According to r2SCAN+rVV10, C6H15BrN2O4 (P21) has an E_hull of 99 meV atom⁻¹, a cohesive energy of the solid of 4.25 eV/atom and a ρ_calc of 1.65 g/cm3.
According to r2SCAN+rVV10, Sn3AgSe4 (Cmmm) has a V/N of 24.7 A^3/atom.
According to HSE06, RbOsBr6 (R-3m) has a computed energy band gap of 1.32 eV.
At the r2SCAN level, the (11-20) facet of AlTa2C MAX phase (P63/mmc) (film 6.1 angstroms in thickness) shows a work function of 3.76 eV.
According to r2SCAN, Pd8In2Sn (C2/m) has an unscreened intraband plasma energy of 5.83 eV, an unscreened plasma energy (minimum over polarisation directions) of 5.41 eV, a plasmonic quality factor −ε1/ε2 at 633 nm of 0.43, a solar absorptance αs (opaque) of 35 %, a luminous transmittance of a 10 nm thick film of 31 % and a spectral width of the hyperbolic regime of 0.00 eV.
According to a dielectric-dependent hybrid with spin–orbit coupling, β-In0.25Ga1.75O3/β-Al0.75In0.5Ga0.75O3 on β-Ga2O3(−201) (remark: this method failed a lab check: barrier for holes) has a valence-band offset (β-In0.25Ga1.75O3 minus β-Al0.75In0.5Ga0.75O3) of -0.149 eV.
According to r2SCAN+U, KFeTeO6 (P312) has a V/N of 14.7 A^3/atom.
At the r2SCAN level, Sn2Al2Sr3 (Immm) shows a modulus of elasticity in shear of 28.3 GPa, a Young's modulus of 68.5 GPa, a transverse contraction ratio of 0.21, a ρ_calc of 4.12 g/cm3, a bulk modulus B of 38.7 GPa and a universal anisotropy index A^U of 0.22.
At the HSE06 level, a magnesium–vacancy defect pair (MgIn–VIn) in bixbyite In2O3 (remark: the host may rearrange around v_In(+1)) shows a pairing energy for Mg_{In}[−1] + Va_{In}[+1] ⇌ (Mg_{In}-Va_{In})[0] (positive = bound) of 1.15 eV.
According to MACE-MPA-0 (machine-learned potential), Pt3AuAl8 (Pm-3m) has a lowest optical-branch frequency at the BZ center (negative for an imaginary mode) of 88.39 1/cm.
At the r2SCAN level, Pd2LaAsP (P4/nmm) shows a magnitude of the As quadrupole coupling constant of 87.0 MHz, a highest nuclear quadrupole resonance frequency of arsenic of 43.5 MHz, a principal EFG component Vzz at the P site of 0.60 ×10²¹ V/m² and an EFG asymmetry parameter η at the P site of 0.00.
At the r2SCAN level, α-MoSi2 shows a C33 of 541 GPa, a C44 of 213 GPa and a C66 of 204 GPa. When it is measured, the C33 is 514.5 GPa, the C44 is 204.2 GPa and the C66 is 193.6 GPa.
At the LDA level, a neutral Zn-on-Ge antisite in Zn2SiGeP4 (I-4) (40-atom cell, from the pure elements) (remark: doubtful: it includes the strain energy of another functional's geometry) shows an E_f of 1.23 eV.
According to r2SCAN, GeO2–SnO2–ZnO–WO3 glass (30 mol% GeO2, 25 mol% SnO2, 25 mol% ZnO, 20 mol% WO3) (remark: a learned potential made the glass) has an εs of 11.0.
According to GW (G0W0 from r2SCAN), Ca5B3O9F (Cm) has a computed energy band gap of 7.32 eV.
At the r2SCAN level, Ga2Ti2Mg (P4/mbm) shows a spectral width of the hyperbolic regime of 0.00 eV and an average interband ε₂ between 800 and 2500 nm of 38.